Computed values

[r²SCAN+rVV10] In2 Mg1 Te4 (R-3m): mean electron mass = 0.12 m_e
[r²SCAN] Cu2 S4 Sn1 Zn1 (Pmn21): electron mass (along c) = 0.13 m_e, electron mass (along a) = 0.15 m_e, electron mass (along b) = 0.17 m_e
[r²SCAN with the coupling to phonons] PS2 (P-3m1), spin-orbit: if heavy: Sommerfeld coefficient γ in r2SCAN, with any correction for spin-orbit coupling = 5.39 mJ/(mol K²)
[Stillinger-Weber (force field)] 6H-ZnS (P63mc), -1.5% uniaxial strain along [11-20]: volume = 19.7 Å³/atom; vs expt.: unstrained ZnS (4-layer polytype, P63mc): volume 19.81 Å³/atom (diffraction)
[r²SCAN] CsAu2Zn2 (I4/mmm), (001) surface: surface energy = 0.23 J/m2
[GGA-PBEsol] Ba1 C2 Co2 (I4/mmm): lowest optical phonon at the zone centre (negative if imaginary) = 91.73 cm⁻¹
[HSE06+D3(BJ)] Al4 S2 Se1 Te1 (R3m): computed band gap = 1.00 eV
[GGA-PBEsol] Al1 B4 Mn2 Ta1 (Pmmm): net moment = 0.22 μB/atom
[r²SCAN] Cu1 Ga3 Pt2 (R-3c): states at the Fermi level per eV per atom of its element (Pt 5d) = 0.16, states at the Fermi level per eV per atom of its element (Cu 3d) = 0.073, states at the Fermi level per eV per atom of its element (Ga 4s) = 0.065, states at the Fermi level per eV per atom of its element (Ga 4p) = 0.36
[r²SCAN] Be1 Li6 O4 (P63mc): electrons per atom (filled shells, O 2p) = 5.4, band centre from the valence band top (filled shells, O 2p) = -1.56 eV
[r²SCAN] GdRh5 (P6/mmm): field gradient Vzz (Gd) = 13.0 ×10²¹ V/m², field gradient's asymmetry (Gd) = 0.00, quadrupole coupling size (Gd) = 399 MHz, highest NQR line (Gd) = 199 MHz
[r²SCAN] Ca3 O6 Pt1 (R-3), evaluated at temperature T = 300 K: median free path (heat carriers) = 62 nm, median speed (heat carriers) = 2.8 km/s, median lifetime (heat carriers) = 17 ps
[GGA-PBEsol] MgCd2Zn2Te5 (R3m): energy of formation = -0.46 eV/atom
[r²SCAN+rVV10] Au1 Br1 I2 Rb4 (P2/m): computed least direct gap = 3.66 eV, computed band gap with spin-orbit coupling = 3.52 eV
[r²SCAN] NbCoGe (F-43m): electron Frohlich coupling = 0.296, electron polaron binding = 13 meV, electron polaron mass = 1.3 m_e, mean longitudinal polar phonon = 43 meV
[r²SCAN] Ag1 Cu3 Sc2 (P4mm): bulk modulus = 108 GPa
[r²SCAN] Ba2 Bi1 O6 V1 (Cmc21) (remark: signs depend on the cell's orientation): ions' part of the Pockels coefficient (r13) = 1.65 pm/V, ions' part of the Pockels coefficient (r42) = 1.59 pm/V, ions' part of the Pockels coefficient (r23) = 1.16 pm/V, ions' part of the Pockels coefficient (r51) = 0.72 pm/V, ions' part of the Pockels coefficient (r33) = 0.56 pm/V
[r²SCAN] N5 Sc4 Ta1 (Immm): volume = 11.1 Å³/atom
[r²SCAN] Co1 Ni1 Rh1 Ti1 (Pmmm): volume = 12.5 Å³/atom
[GGA-PBEsol] Cu1 Mg1 Pt1 Ti1 (I-4m2), lattice fixed to that of MgTiIrPt: resistivity from phonons at 300 K (in the basal plane) = 33.45 μΩ cm, resistivity from phonons at 300 K (along c) = 47.69 μΩ cm, electron-phonon coupling constant λ = 0.392, electrons' mean free path at 300 K = 3.815 nm
[vdW-DF-C09] Ca2 Si1 Te4 (P21/m) (remark: doubtful: it includes the strain energy of another functional's geometry): energy of formation = -0.90 eV/atom
[r²SCAN] KTlSb2O4 (C2): mean electron mass = 0.67 m_e
[r²SCAN] Ga3 Ir1 Ru2 Zr3 (P-62m): quadrupole coupling size (Ru) = 118 MHz, highest NQR line (Ru) = 35.5 MHz, field gradient Vzz (Ga) = 3.44 ×10²¹ V/m², field gradient's asymmetry (Ga) = 0.38, quadrupole coupling size (Ga) = 14.2 MHz, highest NQR line (Ga) = 7.28 MHz
[GW (G0W0 from r²SCAN)] Cl1 Ho1 O1 (R-3m), start: r²SCAN (remark: 4f levels left out): computed band gap = 6.97 eV
[r²SCAN] Pt1 Rh1 Ta6 (Pm-3): bulk modulus = 240 GPa
[r²SCAN+rVV10] Co1 Si1 Sr1 (P4/nmm): unscreened plasma energy of free electrons = 3.32 eV, least unscreened plasma energy over polarisations = 3.18 eV, lowest plasmon = 12.78 eV, plasmonic quality −ε1/ε2 at 633 nm = 0.19, sunlight absorbed by an opaque piece = 51 %, daylight through a 10 nm film = 46 %
[r²SCAN] Y4NiSeS2 (P2/m): states at the Fermi level per eV per atom of its element (Y 4d) = 0.78, states at the Fermi level per eV per atom of its element (Ni 3d) = 0.25, states at the Fermi level per eV per atom of its element (Se 4p) = 0.069, states at the Fermi level per eV per atom of its element (S 3p) = 0.092
[r²SCAN] TaNiTi2 (P4/mmm): density = 8.986 g/cm³, mean distance to the nearest neighbour = 2.677 Å, lattice constant a = 2.927 Å, lattice constant c = 7.235 Å, mean distance from the Ti site to its 4 nearest neighbours = 2.600 Å
[r²SCAN] As3 Ca1 Fe4 (Pnma): nearest neighbours (Fe–As) = 2.40 Å, nearest neighbours (Ca–As) = 2.97 Å
[HSE] Y4Si2O7S3 (I41/amd), holes: Seebeck coefficient at 300 K (doping 1e+18 per cm³) = 518 μV/K, Seebeck coefficient at 300 K (doping 1e+19 per cm³) = 322 μV/K
[r²SCAN] Ag6 Ga2 Zn3 (P-1): resistivity times mean free path along worst axis = 18.0 ×10⁻¹⁶ Ω m²
[r²SCAN+rVV10 shifted to the HSE06 gap] O6 Se2 Zr1 (P-3m1): onset of direct absorption at 1 per μm = 5.57 eV, computed onset above band gap = 0.16 eV, onset of direct absorption at 10 per μm = 5.84 eV, direct absorption at 589 nm = 0.00 per μm, efficiency of an ideal solar cell 0.5 μm thick by direct absorption = 0.0 %